{"formula": "ferroelectric potassium dihydrogen phosphate (KH2PO4)", "xc": "r2SCAN", "vibrational entropy at 50 K [J/(mol K)]": 12.8, "vibrational entropy at 100 K [J/(mol K)]": 40.0, "vibrational entropy at 200 K [J/(mol K)]": 88.8, "vibrational entropy at 298 K [J/(mol K)]": 128.0, "vibrational entropy at 600 K [J/(mol K)]": 219.2, "vibrational entropy at 1000 K [J/(mol K)]": 303.2, "measured": "KH2PO4 (I-42d): standard entropy 134.9 J/(mol K) (298.15 K, National Bureau of Standards evaluation of calorimetric data)"}
{"formula": "RbC₂O₂", "sg": "C2/m", "xc": "r2SCAN", "vibrational entropy at 50 K [J/(mol K)]": 19.0, "vibrational entropy at 100 K [J/(mol K)]": 47.0, "vibrational entropy at 200 K [J/(mol K)]": 87.5, "vibrational entropy at 298 K [J/(mol K)]": 116.5, "vibrational entropy at 600 K [J/(mol K)]": 180.0, "vibrational entropy at 1000 K [J/(mol K)]": 235.5}
{"formula": "Ba₂Mo₃O₁₀", "sg": "C2/m", "xc": "r²SCAN+U", "vibrational entropy at 50 K [J/(mol K)]": 34, "vibrational entropy at 100 K [J/(mol K)]": 102, "vibrational entropy at 200 K [J/(mol K)]": 231, "vibrational entropy at 298 K [J/(mol K)]": 336, "vibrational entropy at 600 K [J/(mol K)]": 561, "vibrational entropy at 1000 K [J/(mol K)]": 742}
{"formula": "ZnInAlS₄", "sg": "I-4", "xc": "r2SCAN", "vibrational entropy at 50 K [J/(mol K)]": 21.7, "vibrational entropy at 100 K [J/(mol K)]": 64.4, "vibrational entropy at 200 K [J/(mol K)]": 140.7, "vibrational entropy at 298 K [J/(mol K)]": 198.1, "vibrational entropy at 600 K [J/(mol K)]": 312.2, "vibrational entropy at 1000 K [J/(mol K)]": 399.7}
{"formula": "LiSrFeF₆", "sg": "P2₁/c", "xc": "r²SCAN+U", "vibrational entropy at 50 K [J/(mol K)]": 17.1, "vibrational entropy at 100 K [J/(mol K)]": 60.3, "vibrational entropy at 200 K [J/(mol K)]": 149.4, "vibrational entropy at 298 K [J/(mol K)]": 220.5, "vibrational entropy at 600 K [J/(mol K)]": 363.6, "vibrational entropy at 1000 K [J/(mol K)]": 475.2}
{"formula": "MgTiSiO₅", "sg": "Cc", "xc": "r2SCAN", "vibrational entropy at 50 K [J/(mol K)]": 4.8, "vibrational entropy at 100 K [J/(mol K)]": 23.2, "vibrational entropy at 200 K [J/(mol K)]": 74.4, "vibrational entropy at 298 K [J/(mol K)]": 122.4, "vibrational entropy at 600 K [J/(mol K)]": 233.6, "vibrational entropy at 1000 K [J/(mol K)]": 328.0}
{"formula": "KTlO", "sg": "C2/m", "xc": "r²SCAN+rVV10", "vibrational entropy at 50 K [J/(mol K)]": 18.3, "vibrational entropy at 100 K [J/(mol K)]": 44.7, "vibrational entropy at 200 K [J/(mol K)]": 84.0, "vibrational entropy at 298 K [J/(mol K)]": 111.0, "vibrational entropy at 600 K [J/(mol K)]": 161.1, "vibrational entropy at 1000 K [J/(mol K)]": 198.9}
{"formula": "ferroelectric orthorhombic zirconia (ZrO2)", "xc": "r2SCAN", "vibrational entropy at 50 K [J/(mol K)]": 1.8, "vibrational entropy at 100 K [J/(mol K)]": 9.6, "vibrational entropy at 200 K [J/(mol K)]": 31.2, "vibrational entropy at 298 K [J/(mol K)]": 51.3, "vibrational entropy at 600 K [J/(mol K)]": 96.0, "vibrational entropy at 1000 K [J/(mol K)]": 132.3, "measured": "ZrO2 (α, P21/c): standard entropy 12.03 cal/(mol K) (298 K)"}